Computed values

According to r²SCAN+rVV10, monoclinic PbAl2Cl8 (lead aluminum chloride) (C2/c, monoclinic) has an electron effective mass m_n* (density of states) of 3.7 m₀, an effective DOS N_c (T = 300 K) of 1.8e+20 per cm³, an energy difference between the first and second conduction bands of 0.00 eV, a m_h* of 5.6 m₀, a hole DOS effective mass of 5.7 m₀ and an effective valence band density of states (300 K) of 3.4e+20 per cm³. According to hybrid DFT (HSE06), ilmenite-type SnMnO3 (R-3, rhombohedral) has a computed lowest direct bandgap of 2.52 eV and a computed E_g (with SOC) of 2.45 eV. At the DFT (r2SCAN) level, orthorhombic Ba-Ni-Ga compound Ba3Ni2Ga9 (Immm, orthorhombic) shows a principal EFG component V_zz at the Ni site of 0.57 ×10²¹ V/m², an EFG asymmetry parameter η at the Ni site of 0.39, a Ni quadrupolar coupling constant C_Q (absolute value) of 2.23 MHz and a frequency of the uppermost Ni NQR line of 1.14 MHz. According to r²SCAN + SOC, rhombohedral Y-Sc-Fe compound YSc2Fe9 (R-3m, rhombohedral) has a spin magnetization of 1.24 T. At the r²SCAN+rVV10 with HSE06 band edges level, R-3m Ba3As2O8(0001) on Cm AlGa3N4(010) [wurtzite (11-20)] shows a valence band lineup (Ba3As2O8 measured from AlGa3N4) of -1.87 eV and a conduction band lineup (Ba3As2O8 measured from AlGa3N4) of 0.664 eV. At the r²SCAN with HSE06 band edges level, the point defect Al(Ca) in monoclinic Al2CaSiO6 (Cc, monoclinic) (at the chemical potential limit most favorable to the defect) shows a defect formation energy at mid-gap of 1.47 eV. According to DFT (r2SCAN), CuAgAu4 (Cmmm) has a real part of the dielectric constant at a wavelength of 633 nm of -11 and an ε_2 at 633 nm of 5.9. According to r²SCAN+rVV10, orthorhombic BNH3F3 (Pbca, orthorhombic) has an energy above the convex hull of 0.0 meV/atom, an atomization energy per atom of 4.48 eV/atom and a D_calc of 2.03 g cm⁻³. Experiment gives it a density of 1.85 g/cm³. At the vdW-DF-cx level, tetragonal Zn-Mg compound ZnMg2 (I4/mcm, tetragonal) shows a lowest optical phonon frequency at Γ (imaginary shown as negative) of 120.4 cm⁻¹. At the DFT (PBEsol) level, tetragonal Ag3TlGa2Se6 (silver thallium gallium selenide) (I-4, tetragonal) shows an average volume per atom of 25.6 Å³ per atom. At the DFT (r2SCAN) level, Li2O2 (P-62m) shows an incompressibility of 82 GPa. As measured, Li2O2 (P63/mmc) has a bulk modulus of 94.77 GPa (powder, synchrotron XRD in a diamond anvil cell to 57 GPa). According to DFT (r2SCAN), Pt2AuAl (P4/mmm) has a shear elastic modulus of 55.4 GPa, a Young modulus of 152 GPa, a negative ratio of transverse to axial strain of 0.37, a D_calc of 16.7 g cm⁻³, a bulk modulus B of 199 GPa and a universal anisotropic index of 0.33. According to hybrid DFT (HSE06), rhombohedral Mn-Pd-In-Pb compound Mn2Pd4InPb (R-3m, rhombohedral) has a net magnetic moment μ of 1.15 Bohr magnetons per atom. According to DFT (r2SCAN), trigonal Fe-Co compound Fe7Co2 (P-3m1, trigonal) has a shear elastic modulus of 99.6 GPa, a Young modulus of 255 GPa, a negative ratio of transverse to axial strain of 0.28, a D_calc of 8.19 g cm⁻³, a bulk modulus B of 195 GPa and a universal anisotropic index of 0.46. At the r²SCAN+rVV10 level, amorphous Zr35Ta28Nb27Ge10 oxide (remark: a learned potential made the glass; this method failed its lab check; its conductivities tend to be low) shows a diffuson thermal conductivity (Allen-Feldman) at 300 K of 0.812 W/(m·K) and a thermal diffusivity at 300 K of 0.354 mm²/s. According to r²SCAN+rVV10, glassy Ge34Te15Se51 (remark: a learned potential made the glass; this method failed its lab check; its conductivities tend to be low) has a κ_AF(100 K) of 0.131 W/(m·K), a κ_AF(150 K) of 0.140 W/(m·K), a κ_AF(200 K) of 0.144 W/(m·K), a κ_AF(250 K) of 0.145 W/(m·K), a κ_AF(400 K) of 0.148 W/(m·K) and a κ_AF(500 K) of 0.148 W/(m·K). At the r²SCAN+U shifted to the HSE06 gap level, Fe4O5F3 (Pc) shows a refractive index for 589 nm light polarised parallel to the b-axis of 2.91, a n(589 nm) at 26° from the a axis of 2.93 and an index of refraction at 589 nm for light polarized 20° from the c-axis of 3.99. At the r²SCAN+rVV10 with HSE06 band edges level, Pnna BiNbO4(010) on Pbcn MgNb2O6(100) shows a valence band lineup (BiNbO4 measured from MgNb2O6) of 0.869 eV and a conduction band lineup (BiNbO4 measured from MgNb2O6) of -0.172 eV. At the DFT (r2SCAN) level, YCu8Ga4 (I4/mmm) shows a D(E_F) of 0.30 per eV per atom. According to hybrid DFT (HSE06), Si3H (R-3m) has a computed lowest direct bandgap of 2.09 eV and a computed E_g (with SOC) of 1.43 eV. At the DFT (r2SCAN) level, orthorhombic ordered Sr0.5Ca1.5Ga (Pmc2_1, orthorhombic) shows a R(450 nm) of 56 %, a R(550 nm) of 58 %, a R(633 nm) of 54 % and a R(650 nm) of 54 %. According to DFT (r2SCAN), rhombohedral Fe-Al compound Fe5Al2 (R-3m, rhombohedral) has a Drude plasma frequency of 5.91 eV, a √⟨v_F²⟩ of 4.59 ×10⁵ m/s, a product of electrical resistivity ρ and carrier mean free path λ of 9.19 ×10⁻¹⁶ Ω m², an ω_p,min of 5.53 eV, a max. plasma freq. of 6.10 eV and an electrical resistivity times electron mean free path (ρ·λ) for transport along the best axis of 9.04 ×10⁻¹⁶ Ω m². At the DFT (r2SCAN) level, PON (Cc) shows an elastic constant C44 of 68.6 GPa, an elastic constant C55 of 60.4 GPa, an elastic constant C66 of 87.6 GPa, an elastic constant C15 of 2.4 GPa, an elastic constant C25 of -2.0 GPa and an elastic constant C35 of 2.5 GPa. According to DFT (r2SCAN), tetragonal Nb-V-W compound Nb5VW4 (P4/mmm, tetragonal) has a shear elastic modulus of 63.3 GPa, a Young modulus of 172 GPa, a negative ratio of transverse to axial strain of 0.36, a D_calc of 12.4 g cm⁻³, a bulk modulus B of 207 GPa and a universal anisotropic index of 0.60.